Calculated properties

We ran r2SCAN with HSE06 band edges on BaLu2O4 (No. 62) and found that its p-type doping limit above the VBM is 0.52 eV and its n-type Fermi-level limit below the conduction band edge is 0.17 eV. We ran r2SCAN + SOC on electrons in PbFCl-type NdSF and found that its 600 K Seebeck coefficient when doped to 1e+18 carriers per cubic centimeter is -479 μV K⁻¹, its 600 K Seebeck coefficient when doped to 1e+19 carriers per cubic centimeter is -284 μV K⁻¹ and its 600 K Seebeck coefficient when doped to 1e+20 carriers per cubic centimeter is -113 μV K⁻¹. We ran r2SCAN+rVV10 on CrPt3Te8 (No. 12) and found that its net spin moment is 0.2 Bohr magnetons per atom. We ran r2SCAN with the coupling to phonons on LaRh3P (I4mm) and found that its Sommerfeld constant from r2SCAN with any spin-orbit coupling correction included is 8.08 mJ/(mol K²). When RbCsSc2Te4 (No. 187) is calculated with DFT-PBEsol, the Debye characteristic temperature from elastic data is 197.1 K. When Ag8Al (No. 139) is calculated with DFT (r2SCAN), the D_calc is 9.65 g/cm3, the E_hull (compound itself excluded from the hull) is 24 meV per atom, the cohesive energy of the solid is 2.96 eV/atom and the DOS at the Fermi level is 0.27 per eV per atom. We ran DFT (r2SCAN) on La4Fe (No. 43) and found that its avg. Bader vol. (La) is 36.9 Å^3 and its avg. Bader vol. (Fe) is 25.2 Å^3. We ran DFT (r2SCAN) on Sc3Ni8Au (No. 160) and found that its Bader partial charge averaged over Sc sites is 1.57 e, its Bader partial charge averaged over Ni sites is -0.49 e and its Bader partial charge averaged over Au sites is -0.80 e. When TiNbGaAl (No. 47) is calculated with DFT (r2SCAN), the interband ε2 at 3 eV is 14 and the interband ε2 at 5 eV is 10. We ran hybrid DFT (HSE06) on TlCuScS3 (No. 11) and found that its bandgap calculated with spin–orbit coupling (SOC) is 0.00 eV. We ran PET-OMat-S (machine-learned potential) on MgPdGa (P-6m2) and found that its cell volume per atom is 17 A^3/atom. When Nb3Rh (No. 225) is calculated with HISS, the calculated energy gap is 0.0 eV. Measurements on Nb3Rh (Pm-3n) find a band gap of 0 eV (a metal, no gap). We ran hybrid DFT (HSE06) on Pb4TiO10 (No. 2) and found that its formation enthalpy is -1.2 eV/atom. When amorphous Co49Fe23Ta15Nb13 is calculated with DFT (r2SCAN) (remark: a learned potential made the glass; some cells are partly ordered), the material density is 10.3 g/cm3. When CdSnAsP (No. 24) (for T = 600 K) is calculated with r2SCAN+rVV10, the phonon thermal conductivity is 4.4 W/(m K), the κ_lat without phonon-isotope scattering is 4.5 W/(m K), the lattice thermal conductivity at a crystallite size of 100 nm is 2.1 W/(m K), the lattice component of thermal diffusivity is 2.9 mm²/s, the volumetric specific heat at constant volume is 1.53 MJ/(m³ K) and the heat-capacity-weighted anharmonic linewidth-to-frequency ratio in percent is 2.5. We ran r2SCAN+rVV10 on C18H14CuN8O8S2 (No. 2) and found that its formation enthalpy is -0.3 eV/atom.